compound	symmetry	method	remark	ΔH<sub>f</sub> [eV per atom]	measured
tetragonal MgInGaS<sub>4</sub>	No. 91	r2SCAN+rVV10	-	-1.0	-
cubic Ga<sub>4</sub>As<sub>3</sub>N	No. 221	MS-B86bl	-	0.3	-
rhombohedral CaPd<sub>2</sub>Sn	No. 166	DFT (r2SCAN)	-	-0.7	-
orthorhombic Ca<sub>2</sub>GdIr	No. 63	SevenNet-0 (machine-learned potential)	-	-0.4	-
paramontroseite vanadium(IV) oxide	No. 62	hybrid DFT (HSE06)	-	-2.5	VO2 (P21/c): formation enthalpy = -713.8 kJ/mol, or -2.466 eV/atom (298 K, Kubaschewski thermochemical tables)
tetragonal Ca<sub>6</sub>MgZrIr	No. 129	DFT (r2SCAN)	-	-0.2	-
monoclinic KAgBeCl<sub>4</sub>	No. 11	r2SCAN+rVV10	-	-1.6	-
tetragonal LaRu<sub>2</sub>SiP	No. 107	DFT (r2SCAN)	-	-1.1	-
monoclinic AgNiSe<sub>4</sub>	No. 13	DFT (r2SCAN)	-	-0.1	-
rhombohedral Y<sub>2</sub>Ag<sub>3</sub>Cd<sub>3</sub>	No. 160	DFT (r2SCAN)	-	-0.3	-
HfZr2Ni	Cmcm	DFT (r2SCAN)	-	-0.2	-
monoclinic Fe<sub>3</sub>Rh<sub>2</sub>PtNi<sub>2</sub>	No. 8	DFT-PBEsol	-	0.0	-
rhombohedral VMo<sub>6</sub>	No. 166	hybrid DFT (HSE06)	doubtful: it includes the strain energy of another functional's geometry	-0.1	-
orthorhombic Zr<sub>2</sub>CrMnFe<sub>2</sub>	No. 63	DFT-PBEsol	-	-0.2	-
Sn2IF3	C2221	DFT (r2SCAN)	-	-1.9	-
hexagonal Zr<sub>3</sub>Ta<sub>2</sub>Si<sub>3</sub>O	No. 193	DFT (r2SCAN)	-	-1.3	-